C12H16ClN3O2S (P-1, #2) by HSE -> theoretical band gap 4.22 eV
VS2 (P63mc) by HSE -> theoretical band gap 0.63 eV
Na3CrH6 (R-3, #148) by HSE -> theoretical band gap 4.70 eV
ordered Ge0.5Si0.5 (Pmma, #51) by HSE -> theoretical band gap 0.90 eV; vs experimental value: Ge0.5Si0.5 (alloy, amorphous): optical gap = 1.45 eV (film, hydrogenated a-Si,Ge:H, about 50 at.% Ge, glow discharge, Tauc plot)
CdSnxSi1−xP2 (x = 0.233) (I-42d, #122), random solid solution by HSE -> theoretical band gap 1.97 eV
Li2Al2Si4O11(OH)2·H2O (P1) by HSE -> theoretical band gap 6.12 eV
ordered Zr0.5Ti0.5O2 (P1, #1) by HSE -> theoretical band gap 4.41 eV; vs experimental value: Zr0.5Ti0.5O2 (alloy, Pbcn): band gap = 3.65 eV (diffuse reflectance at room temperature)
B6PAs3Sb2 (P3m1) by HSE -> theoretical band gap 1.01 eV